First-principles data

Calculations on orthorhombic CsYZnTe<sub>3</sub> (space group #63) with HSE06 yield a volume of 37.2 Å³ per atom. In experiments on it, the volume is 35.46 Å³/atom (153 K, diffraction).

With PBEsol, we obtain for the (100) orthorhombic Sc<sub>3</sub>RuC<sub>4</sub> surface (space group #71) (thickness t = 6.6 Å) a mean nearest-neighbour (NN) spacing of 1.834 Å, a film thickness t from the outermost nuclear positions of 5.094 Å and a minimum interatomic distance of 1.349 Å.

With r2SCAN+rVV10, we obtain for Ag3TeBr (space group R3) an E<sub>form</sub> of -0.20 eV per atom.

With HSEsol, we obtain for trigonal LiCd<sub>2</sub>AlS<sub>4</sub> (space group #164) a calculated direct band gap of 2.45 eV, a mass density of 4.11 g/cm³ and an energy relative to the most stable decomposition products of 108 meV per atom.

Calculations on olivine LiScGeO<sub>4</sub> with r2SCAN yield a net magnetic moment μ of 0.00 μB per atom.

With PET-OMAD-S (machine-learned potential), we obtain for Y2ScInN4 (space group R-3m) a volume of 13.0 Å³ per atom.

With r2SCAN+rVV10, we obtain for Ra2BiI (space group Amm2) a mass density of 7.20 g/cm³, an energy relative to the most stable decomposition products of 122 meV per atom, a cohesive energy of the solid of 3.19 eV per atom and a DOS at the Fermi level of 0.08 per eV per atom.

With r2SCAN, we obtain for Nb5GaSn3 (space group P63/mcm) a calculated E<sub>g</sub> of 0.00 eV.

Calculations on AlB2-type TaB2 (space group P6/mmm) with PW91+SOC yield a near-Fermi-level density of states (DOS, window half-width ≈ 0.2 eV) of 0.340 states/eV per atom and an average Fermi velocity of 8.433 10⁵ m/s.

Calculations on cubic BaAuP (space group #198) with r2SCAN+rVV10 yield a CBM effective mass of 0.52 m₀.

With PBE, we obtain for NiAs-type molybdenum mononitride (space group #194) (under 5 GPa pressure) a volume of 9.9 Å³ per atom. When MoN (P63mc) at ambient pressure is measured, the volume is 10.01 Å³/atom (diffraction).

With DD-RSH-CAM with spin-orbit coupling, we obtain for Mg3GeSe4 (space group I4/mmm) a calculated E<sub>g</sub> of 0.66 eV.